Computed values

formula & symmetry & system & lab value & theory & remark & result \\
\hline
La2Ag6In & P-3m1 & - & - & r2SCAN & - & absorption cross section per particle volume (C_abs/V) for a small sphere immersed in water, 400 to 700 nm 29 μm²/μm³; absorption cross section per particle volume (C_abs/V) for a small sphere immersed in water, 700 to 1350 nm 4.6 μm²/μm³ \\
Co₆TiGe₆ & P6/mmm & - & - & r2SCAN & - & relative change in magnetic moment per unit volumetric strain, (dM/M)/(dV/V) 2.14; bulk modulus (K) 188 GPa \\
wollastonite (CaSiO₃) & P1̄ & for T = 600 K & - & r2SCAN & - & cubic anharmonic force as a percentage of the harmonic force at classical thermal displacements 20; percent 4-phonon contribution to τ⁻¹ of heat-carrying phonons 16; off-diagonal contribution to lattice thermal conductivity in percent 31 \\
BeCu₁₂La & Fm3̄c & - & - & r2SCAN & - & average QTAIM charge of La 1.65 e; average QTAIM charge of Cu -0.26 e; average QTAIM charge of Be 1.44 e \\
P2-type CoNaO₂ & - & - & - & LDA+U & - & compression modulus 170 GPa \\
Al₂ScF₉ & P3̄m1 & p-type conduction & - & HSE06 with spin–orbit coupling & - & maximum S²σ/τ at 300 K 38 ×10¹⁰ W/(m K² s); maximum S²σ/τ at 600 K 52 ×10¹⁰ W/(m K² s); maximum S²σ/τ at 900 K 58 ×10¹⁰ W/(m K² s) \\
Sc₂O₂S & P3̄m1 & - & - & r2SCAN & - & elastic modulus c11 247 GPa; elastic modulus c12 104 GPa; elastic modulus c13 97.4 GPa; elastic modulus c33 252 GPa; elastic modulus c44 96.8 GPa; elastic modulus c14 19.1 GPa \\
Fe₂TaSc & P4/mmm & - & - & r2SCAN & - & imaginary part of the interband dielectric function at 3 eV 24; imaginary part of the interband dielectric function at 5 eV 13 \\
TaY₂EuO₇ & Cmcm & - & - & r2SCAN & - & magnitude of the Eu spin magnetic moment with spin-orbit coupling 5.98 μB; total spin magnetic moment with spin-orbit coupling 5.98 μB per formula unit \\
Al₈IrY₂ & P4/mmm & (103) surface plane & - & r2SCAN & - & WF 4.05 eV \\
Cu₂₃Lu₂₄GeO₇₂ & P1̄ & - & - & r²SCAN+U & - & formation energy -2.29 eV per atom \\
LiSmTe2 & R-3m & - & - & r2SCAN & doubtful: the cell isn't fully relaxed & cell volume per atom 30.4 Å3/atom \\
La2Zn3 & Fdd2 & - & - & r2SCAN & - & reflectance (λ = 450 nm) 61 %; reflectance (λ = 550 nm) 66 %; reflectance (λ = 633 nm) 65 %; reflectance (λ = 650 nm) 65 % \\
ZnAu₂Cu & I4/mmm & - & - & r2SCAN & - & DOS at E_F with SOC 0.27 per eV per atom \\
In₃AuBa₄ & P4/mmm & - & - & r2SCAN & - & compression modulus 25 GPa \\
NiCl₂F₂ & P4/mbm & - & - & r²SCAN+U+rVV10 & - & electron DOS mass m_de 6.8 mₑ; 300 K effective density of conduction-band states N_C 4.4e+20 per cm³; energy distance to the next-lowest conduction band with the same spin orientation 0.00 eV; m_h* 1.0 mₑ; DOS effective mass m*_DOS (holes) 2.8 mₑ; effective DOS N_v (T = 300 K) 1.2e+20 per cm³ \\
IrNd₃O₇ & P2₁/c & - & - & r2SCAN & - & effective DOS N_v (T = 300 K) 5.3e+20 per cm³; energy separation to the next valence band of the same spin 0.00 eV; absolute energy difference between the majority- and minority-spin VBMs 0.00 eV \\
ThBaBr₆ & Pmma & - & - & r²SCAN+rVV10 & - & u_rms(Ba) along a at 298 K 0.107 Å; rms displacement u_rms of Ba along [010] at T = 298 K 0.109 Å; Ba c-axis RMS displacement at 298 K 0.161 Å; u_rms(Th) along a at 298 K 0.101 Å; rms displacement u_rms of Th along [010] at T = 298 K 0.094 Å; Th c-axis RMS displacement at 298 K 0.119 Å \\
Au₂Li & Cmcm & - & - & r2SCAN & - & electric field gradient (EFG) V_zz at lithium nuclei -0.05 ×10²¹ V/m²; Li quadrupolar asymmetry parameter η_Q 0.65; absolute value of the nuclear quadrupole coupling constant of lithium 0.048 MHz; max. NQR freq. (Li) 0.025 MHz \\
ordered Sc₀.₂₅Ga₀.₂₅Al₀.₅N & P2/m & - & - & PBEsol & - & polycrystalline transverse sound velocity 5.737 km s⁻¹; Debye temperature (elastic) 897.7 K \\
brannerite-type V₂MgO₆ & - & - & volume 11.28 Å³/atom (diffraction) & r²SCANh & - & cell volume per atom 11.2 Å3/atom \\
FeRbSeS & C2/m & - & - & HSE06 & - & computed band gap E_g 2.16 eV \\
Bi₃TeO₉B & P6₃ & p-type conduction & - & r²SCAN with spin–orbit coupling & - & absolute Seebeck coefficient S(T = 900 K) at doping level N = 1e+18 cm⁻³ 773 uV/K; absolute Seebeck coefficient S(T = 900 K) at doping level N = 1e+19 cm⁻³ 574 uV/K; absolute Seebeck coefficient S(T = 900 K) at doping level N = 1e+20 cm⁻³ 378 uV/K; absolute Seebeck coefficient S(T = 900 K) at doping level N = 1e+21 cm⁻³ 192 uV/K \\
cubic titanium carbide (100) on marcasite-type nickel diantimonide (101) & - & - & - & r²SCAN+rVV10 & - & work of separation 0.928 J m-2; d_min (film–substrate) 1.96 Å; ΔΦ (TiC relative to NiSb₂) -0.219 eV \\